Calculated properties

KTaO3 (space group C2/c, no. 15); r2SCAN; a-axis length 11.49 angstrom; b-axis length 10.66 angstrom; unit cell dimension c 5.247 angstrom
MgTa2O6 (space group P4_2/mnm, no. 136); PBE; a-axis length 4.774 angstrom; unit cell dimension c 9.250 angstrom; vs measured: a = 4.719, c = 9.213 Å (polycrystal, X-ray diffraction)
Sc4Rh7Ge6 (space group Im-3m, no. 229), Ga substitutional on Ge, substitution level 1/12; r2SCAN; a-axis length 8.124 angstrom; average distance from the impurity site to the 5 nearest atoms 2.564 angstrom; change in average atomic volume 0.050 %
LaYO3 (space group Imma, no. 74); HSE06; a-axis length 5.996 angstrom; b-axis length 8.675 angstrom; unit cell dimension c 5.906 angstrom; crystal density 5.963 g/cm^3; average nearest-neighbour interatomic distance 2.256 angstrom; minimum first-shell distance around La 2.311 angstrom
Ba4Ru3O10 (space group Cmce, no. 64); PBE; a-axis length 5.808 angstrom; b-axis length 13.323 angstrom; unit cell dimension c 13.228 angstrom; vs measured: a = 5.767, b = 13.245, c = 13.064 Å (10 K, neutron powder diffraction, on the paper's own axes)
Pb2SnS3 (space group Amm2), -1% uniaxial strain along [001]; r2SCAN+rVV10; a-axis length 12.59 angstrom; b-axis length 4.113 angstrom; unit cell dimension c 11.57 angstrom; crystal density 6.974 g/cm^3; average nearest-neighbour interatomic distance 2.648 angstrom; minimum first-shell distance around Sn 2.527 angstrom
NiWO4 (space group P2/c, no. 13), ε_biax = +1% in the (001) plane; HSE06 (remark: not the ground state); a-axis length 4.661 angstrom; b-axis length 5.729 angstrom; unit cell dimension c 4.868 angstrom; crystal density 7.832 g/cm^3; average nearest-neighbour interatomic distance 1.868 angstrom; minimum first-shell distance around W 1.791 angstrom; vs measured: NiWO4 (P2/c): a = 4.599, b = 5.664, c = 4.91 Å (powder X-ray diffraction, on the paper's own axes)
CdF2 (space group Pnma), +3% biaxial strain in the (010) plane; HSE06; a-axis length 6.023 angstrom; b-axis length 3.549 angstrom; unit cell dimension c 7.263 angstrom; crystal density 6.436 g/cm^3; average nearest-neighbour interatomic distance 2.335 angstrom; minimum first-shell distance around F 2.329 angstrom; vs measured: unstrained CdF2 (CaF2 type, Fm-3m): density = 6.351 g/cm³ (powder, 303 K, X-ray diffraction)
Ti3SbO2 (space group P-3m1), at 3 GPa; r2SCAN; a-axis length 3.065 angstrom; unit cell dimension c 9.318 angstrom; crystal density 6.515 g/cm^3; average nearest-neighbour interatomic distance 2.252 angstrom; minimum first-shell distance around O 2.106 angstrom; maximum distance from O to its first-shell neighbors 2.147 angstrom
WTi2Mo2C5 (space group R3m, no. 160); r2SCAN; a-axis length 3.065 angstrom; unit cell dimension c 37.94 angstrom; crystal density 8.577 g/cm^3; average nearest-neighbour interatomic distance 2.167 angstrom
Pt5Pd7 (space group Cm); PBEsol; a-axis length 11.66 angstrom; b-axis length 3.894 angstrom; unit cell dimension c 8.679 angstrom; crystal density 16.20 g/cm^3; average nearest-neighbour interatomic distance 2.740 angstrom; lattice parameter β (conventional cell) 116.5 deg
GaAlB2As4 (space group Amm2, no. 38), Si substitutional on Al, substitution level 1/4; r2SCAN; a-axis length 3.690 angstrom; b-axis length 7.318 angstrom; unit cell dimension c 10.64 angstrom; average distance from the impurity site to the 4 nearest atoms 2.353 angstrom; change in average atomic volume -0.468 %
cubic Heusler Ni2MnGa; r2SCAN+rVV10; a-axis length 5.747 angstrom; vs measured: a = 5.81 Å (austenite)
α-Sr2CrO4 (space group I4/mmm, no. 139), up-up-down spin configuration; PBEsol; a-axis length 3.747 angstrom; unit cell dimension c 12.53 angstrom; crystal density 5.499 g/cm^3; average nearest-neighbour interatomic distance 2.069 angstrom; vs measured: Sr2CrO4 (I4/mmm): a = 3.819, c = 12.505 Å (powder XRD)
AlGaN2 (space group P3m1, no. 156), P3m1 ordering, 50% unlike pairs; r2SCAN; a-axis length 3.145 angstrom; unit cell dimension c 10.19 angstrom; crystal density 4.743 g/cm^3; average nearest-neighbour interatomic distance 1.905 angstrom
La5In2As (space group I4/mcm, no. 140); r2SCAN; a-axis length 8.798 angstrom; unit cell dimension c 12.73 angstrom
Be4CdTe5 (space group P3m1); HSE06; a-axis length 4.074 angstrom; unit cell dimension c 34.24 angstrom; crystal density 5.306 g/cm^3; average nearest-neighbour interatomic distance 2.473 angstrom
IrSbTe (space group P2_13, no. 198); r2SCAN; a-axis length 6.447 angstrom; vs measured: a = 6.397 Å (pyrite type, 298 K, ordered)
Sc4CuC2Sb (space group P-6m2, no. 187), Sn substitutional on Sb, substitution level 1/4; r2SCAN; a-axis length 3.395 angstrom; unit cell dimension c 13.57 angstrom; change in average atomic volume 0.336 %
tetragonal CsAuBr3 perovskite (space group I4/mmm, no. 139); vdW-DF2; a-axis length 8.058 angstrom; unit cell dimension c 11.740 angstrom; vs measured: a = 7.787 Å (tetragonal distorted perovskite, single crystal, 298 K, single-crystal X-ray diffraction)
pyrite-type MnTe2; AM05; a-axis length 6.356 angstrom; vs measured: a = 6.953 Å (C2)
Ba2H3Br (space group P-3m1, no. 164), Se substitutional on Br, substitution level 1/9; r2SCAN; a-axis length 4.456 angstrom; unit cell dimension c 7.625 angstrom; average distance from the impurity site to the 14 nearest atoms 3.592 angstrom; change in average atomic volume -0.015 %
B2 CsI; r2SCAN-L; a-axis length 4.588 angstrom; vs measured: a = 4.56 Å (CsCl type)
chalcopyrite AgGaTe2; vdW-DF2; a-axis length 6.645 angstrom; unit cell dimension c 12.701 angstrom; vs measured: a = 6.283, c = 11.94 Å (chalcopyrite)